DFT results

crystal  space group  system  method  remark  result  measured
zinc-blende InP  #216  Si-for-P substitution (Si(P))  r2SCAN+rVV10, against HSE06's band edges  -  defect's deepest level, from the nearer band edge 0.19 eV; defect's acceptor level, above the valence-band top 0.19 eV; defect's classical barrier to capture 3.51 eV; peak energy of the acceptor's emission 1.13 eV  -
Hf5Mo  #65  -  r2SCAN meta-GGA  -  lowest optical phonon at the zone centre (negative if imaginary) 52.87 cm⁻¹  -
melt-quenched amorphous W-Cu-Al (29 at.% Cu and 12 at.% Al, balance W)  -  -  r2SCAN meta-GGA  a learned potential made the glass; some cells are partly ordered  density 14.5 g/cm³  -
DyI3  #12  -  r2SCAN+rVV10  4f levels left out  energy above hull 0.0 meV/atom; density 5.33 g/cm³; formation energy with spin-orbit coupling -1.591 eV/atom  DyI3 (R-3): formation enthalpy = -144.5 kcal/mol (298 K)
SrCl2·2H2O  #15  -  r2SCAN+rVV10  -  volume 13.1 Å³/atom  volume = 13.23 Å³/atom (2 K, diffraction)
Li2ScInO4  I-4m2  -  r2SCAN meta-GGA  -  shear modulus 68 GPa; Young's modulus 170 GPa  -
cinnabar-type CdTe  -  -  SevenNet-l3i5 (machine-learned potential)  -  volume 32.4 Å³/atom  CdTe (F-43m): volume = 34.01 Å³/atom (diffraction)
Ni3Se2 (10-11) (R32) on a BaNiO3 (11-20) (P63/mmc) substrate  -  -  r2SCAN+rVV10  -  shortest distance across 1.86 Å; interface dipole 0.279 eV  -
BaAg2Hg2O4  #125  at 300 K  r2SCAN meta-GGA  -  cubic forces at classical thermal displacements percent of harmonic 22; four phonon percent of heat carrying phonons scattering 15; tunnelling percent of conductivity 15  -
Nb3VRh4In2  #38  -  vdW-DF-cx  doubtful: the average over energy may be far from the value at the Fermi level itself, and can even change the other way  density of states within about 0.4 eV of the Fermi level 0.848 states/eV per atom  -
Si3H4  P21/m  -  r2SCAN meta-GGA  -  net moment 0.00 μB/atom  -
Ba3Ag2In3  #12  -  r2SCAN meta-GGA  -  states at the Fermi level 0.65 per eV per atom  -
Mn(HSO4)2  #14  -  HSE06 hybrid DFT  -  sizes of the largest moments within atomic spheres (Mn) 4.30 μB  -
BaCu3Si  #129  -  r2SCAN meta-GGA  -  absorption of a small sphere in water (400 to 700 nm) 22 μm²/μm³; absorption of a small sphere in water (700 to 1350 nm) 6.4 μm²/μm³  -
Nb2PdSe2S4  #12  negative charge carriers (e⁻)  r2SCAN with spin–orbit coupling  The undoped crystal's own electrons and holes change the coefficient by 10 μV/K or more up to 10²¹ per cm³ at 300 K, up to 10²¹ at 600 K and up to 10²¹ at 900 K, and the second set's often at heavier doping and lower temperature too. Those values hang on the overlap, and on giving electrons and holes the same relaxation time. r2SCAN can close a real gap  Seebeck coefficient at 900 K (doping 1e+18 per cm³) -17 μV/K; Seebeck coefficient at 900 K (doping 1e+19 per cm³) -17 μV/K; Seebeck coefficient at 900 K (doping 1e+20 per cm³) -16 μV/K; Seebeck coefficient at 900 K (doping 1e+21 per cm³) -8 μV/K  -
LiTlHPO3  #5  -  r2SCAN and r2SCAN+rVV10  -  electronic permittivity 3.36; ionic permittivity 8.05; refractive index 1.83; birefringence 0.050; reflectance below the gap 0.086; electronic polarisability 9.93 Å³ per formula unit  -
Sr2LaCu3O6  #63  -  r2SCAN meta-GGA  the magnetic order is undecided  largest atomic moment 0.47 μB; magnetisation 0.13 T; size of the spin polarisation at Fermi level 99 %; lead of parallel spins over the best other order 0.0 meV per magnetic atom  -
In6Se5S  P3m1  Cl substituting for S, 1 in 4  vdW-DF-cx  doubtful: the moment doesn't fit the electron count, so bands are partly filled on this k-mesh  calculated widest gap near the Fermi level 0.304 eV; calculated gap between filled and empty levels 0.000 eV  -
LaCuZrN2  #11  -  r2SCAN meta-GGA  -  energy of formation -1.36 eV/atom  -
BaMnPtO6  #149  -  r2SCAN meta-GGA  -  net moment 0.00 μB/atom  -
Pt3Ni4Cu  I4/mmm  -  HISS  -  calculated band gap 0.00 eV  -
Pb2Cu(OH)2Cl3  #142  -  r2SCAN+rVV10  -  volume 17.8 Å³/atom  volume = 18.17 Å³/atom (293 K, diffraction)
C40 TaSi2  -  single phosphorus impurity atom  r2SCAN meta-GGA  it replaces Si  heat of solution at saturation 0.70 eV; change of volume -1.1 Å³ per solute atom  -
SrCu3As2  C2/m  -  r2SCAN meta-GGA  -  bulk modulus 67 GPa  -